First-principles data

At the r²SCAN level, Ta2Se3 (space group P21/m) shows a volume of 20.4 Å3/atom. According to LDA, Ca3CuN2O (space group P4/mmm) (+2% uniaxial strain along [001]) has a volume of 14.3 Å3/atom. According to SevenNet-l3i5 (machine-learned potential), monoclinic lithium platinate (space group C2/m) has a volume of 9.7 Å3/atom. According to r²SCAN+rVV10, K-struvite (KMgPO4·6H2O) has a volume of 9.2 Å3/atom. Measurements on KMgPO4·6H2O (Pmn21) find a volume of 9.47 Å³/atom (diffraction). At the r²SCAN level, tetragonal Ga3Pd12Mg (space group P4/mmm) shows a volume of 14.8 Å3/atom. According to CHGNet 0.3.0 (machine-learned potential), triclinic Ga4Cu2S6IBr (space group P1) (at 6 GPa) has a volume of 20.1 Å3/atom. According to r²SCAN, tetragonal Pd2TeS (space group P-4m2) has a volume of 23.1 Å3/atom. According to GGA-PBEsol, tetragonal ZrAu3NaTe4 (space group P-42m) has a volume of 29.7 Å3/atom. According to r²SCAN+rVV10, orthorhombic CuRbSe (space group Pnma) has a volume of 26.9 Å3/atom. According to r²SCAN, tetragonal vanadium disilicide (space group I4/mmm) has a volume of 12.6 Å3/atom. When VSi2 (P6422) is measured, the volume is 12.82 Å³/atom (diffraction). According to r²SCAN, RbBaBiO4 (space group I4mm) has a volume of 17.6 Å3/atom. At the r²SCAN level, NiRh2IrAl4 (space group R-3m) shows a volume of 13.0 Å3/atom. According to MACE-MPA-0 (machine-learned potential), rhombohedral Cd3Be2Se5 (space group R3m) has a volume of 24.5 Å3/atom. At the r²SCAN level, tetragonal ZnNi4Sr2Ge3 (space group P-4m2) shows a volume of 17.2 Å3/atom. At the r²SCAN level, triclinic AlGe (space group P-1) shows a volume of 21.2 Å3/atom. At the r²SCAN level, hexagonal AlAuSc4C2 (space group P-6m2) shows a volume of 17.2 Å3/atom.